Simulation summary

compound	space group	case	method	remark	result	measured
SiO2: α-quartz with 1 F, 2 Ge and 2 O added, and 2 Si removed, in charge state −1, structure 5f444b	-	-	PBEsol	-	energy from the start -2.61 eV	-
Zn2Pt3O8	C2/m, monoclinic	-	r²SCAN	-	energy of formation -0.91 eV per atom	-
Np2SnGe2	P4/mbm, tetragonal	-	r²SCAN	-	largest atomic moment 3.74 μB; magnetisation 0.00 T; size of the spin polarisation at Fermi level 0.0 %; lead of parallel spins over the best other order -50 meV per magnetic atom	-
β-cristobalite AlPO4	F-43m	-	r²SCAN	-	density 1.93 g/cm³; cohesive energy 5.89 eV/atom	AlPO4 (trigonal, P3121): density 2.56 g/cm³ (single crystal, 298 K)
ThRhPtGaSi	Cmme, orthorhombic	NSP calculation	r²SCAN	-	density 11.44 g/cm³; cohesive energy 5.93 eV/atom; states at Fermi level 0.548 per eV per atom	-
zinc-blende indium(III) phosphide	F-43m, cubic	P = 3 GPa	PW91	-	hole mass (harmonic mean over directions) 0.145 m_e	InP (F-43m) at ambient pressure: hole mass 0.64 m_e
Hf3TiN4	P4/mmm, tetragonal	-	PBEsol	-	bulk modulus 285 GPa	-
NbNi2Be3	P6/mmm	temperature: 1600	PET-MAD	-	mean linear thermal expansion from 300 K to 1600 K in dynamics under a universal potential 11.8 10⁻⁶/K; largest less least expansion among the cell's axes, from 300 K to 1600 K, in dynamics under a universal potential 9.4 10⁻⁶/K	-
yttrium monophosphide	Fm-3m, cubic	-	r²SCAN	doubtful	resistivity at 300 K 33.5 μΩ cm	-
YAl2Si2	P-3m1, trigonal	-	PBE	-	energy of formation -0.38 eV per atom	-
Si grown at 1200 °C and doped with Ga to 10^19.6 cm⁻³	-	-	r2SCAN	-	log10 of the holes per cm³ 19.60; log10 of the solubility per cm³ 20.51; supersaturation -0.433 eV	-
vacancy-ordered double perovskite rubidium hexachloroplumbate	-	-	HSE06	-	energy of formation -1.40 eV per atom	formation enthalpy -1293 kJ/mol (single crystal, 298 K)
LiSrSb	Pnma, orthorhombic	-	r2SCAN+rVV10	-	energy of formation -1.14 eV per atom	-
Li2Zr5S8	C2/m, monoclinic	-	r2SCAN, from the optical spectrum	-	plasma energy of the free electrons 3.81 eV	-
sodium fluoroborate	I-4, tetragonal	-	r²SCAN	-	volume 21.8 Å³ per atom	NaBF4 (Cmcm): volume 12.11 Å³/atom (diffraction)
TiPd2Pt	I4/mmm, tetragonal	-	r²SCAN	-	states at Fermi level 0.28 per eV per atom	-
Th7In9	Amm2, orthorhombic	-	PBE	-	lowest plasma frequency of any direction 2.11 eV; highest plasma frequency of any direction 2.36 eV; root-mean-square Fermi velocity 2.63 10⁵ m/s; resistivity times mean free path 29.7 10⁻¹⁶ Ω m²; resistivity times mean free path, along the best axis 26.2 10⁻¹⁶ Ω m²; resistivity times mean free path, along the worst axis 33.5 10⁻¹⁶ Ω m²	-
Cs2BaV4O12	P4/mmm, tetragonal	-	r²SCAN	-	density 3.537 g/cm³; mean distance to the nearest neighbour 1.909 Å; lattice constant a 8.107 Å; lattice constant c 5.706 Å; mean distance from the Ba site to its 8 nearest neighbours 2.745 Å	-
AlIn3P4	P-43m, cubic	-	PET-OMAD-S (machine-learned potential)	-	mean lattice thermal conductivity at 300 K 31.00 W/(m K); mean lattice thermal conductivity at 300 K with a single isotope of each element 31.19 W/(m K)	-
Sr3Al2Ge4	C2/m, monoclinic	-	r²SCAN	-	volume 24.6 Å³ per atom	-
BiSbSeTe2	R3m, rhombohedral	point defect Sn_{Sb}, 14.3% Sn-doped, under +2.4% (0001) epitaxial strain	PBE+D3(BJ)	doubtful: the moment doesn't fit the electron count, so bands are partly filled on this k-mesh	net spin moment of the cell 0.812 μB; largest spin moment on one atom 0.097 μB	-
TiNbGe2	Cmmm, orthorhombic	-	PBEsol	-	energy of formation -0.42 eV per atom	-
SrCeV2O8	I-4m2, tetragonal	-	r²SCAN	-	volume 14.4 Å³ per atom	-
K3AgCl4	R3m	-	r2SCAN+rVV10	-	largest Brillouin figure n⁷p²/ρv 549.6 10⁻⁹ m² s/kg; change of the mean refractive index with pressure 42.51 10⁻³ per GPa; largest stress-optic coefficient 21.4 per TPa; largest acousto-optic figure of merit for longitudinal sound 40.14 10⁻¹⁵ s³/kg	-
Hf3SnS8	I-42m	-	HSE06@PBE	-	calculated band gap 1.95 eV	-
diyttrium carbide	R-3m, rhombohedral	+4.5% equibiaxial strain in (0001), other strain components zero	PET-OMat-S (machine-learned potential)	-	energy relative to the unstrained cell 46.56 meV/atom; mean in-plane stress, positive in tension 6.818 GPa	-
MgBe2N2	P-3m1, trigonal	+1% [0001] uniaxial strain	PBEsol	-	calculated smallest direct gap 4.765 eV	-
calcium nitride chloride	R-3m, rhombohedral	-	PBEsol	-	shear modulus (Hill average) 42.07 GPa; Young's modulus (Hill average) 103.7 GPa; elastic constant C11 135.2 GPa; elastic constant C12 38.10 GPa; elastic constant C13 30.82 GPa	-
Al6P3As2Sb	P3m1, trigonal	lattice fixed to that of Ga6P3As2Sb	rSCAN	-	calculated smallest direct gap 0.879 eV	-
K3Cu3As2	R-3m, rhombohedral	temperature: 600, bands: hse06, doping: 20	Boltzmann transport with scattering in proportion to the density of states (r2SCAN's bands fitted to HSE06's, with spin-orbit coupling)	-	Seebeck coefficient with 10²⁰ electrons per cm³ at 600 K, with scattering in proportion to the density of states -173 μV/K; Seebeck coefficient with 10²⁰ holes per cm³ at 600 K, with scattering in proportion to the density of states 305 μV/K	-
zirconium ditelluride	P-3m1, trigonal	-	PBE+D3(BJ)	-	lattice constant a 3.866 Å; lattice constant c 6.518 Å; density 6.820 g/cm³; mean distance to the nearest neighbour 2.881 Å; mean spacing of the layers 6.518 Å	a = 3.95 Å (CdI2 type), density 6.38 g/cm³
GaAlN2	R-3m, rhombohedral	neutral point defect N_{i}, 32-atom supercell	r²SCAN	-	calculated widest gap near the Fermi level 1.926 eV; calculated gap between filled and empty levels 0.000 eV	-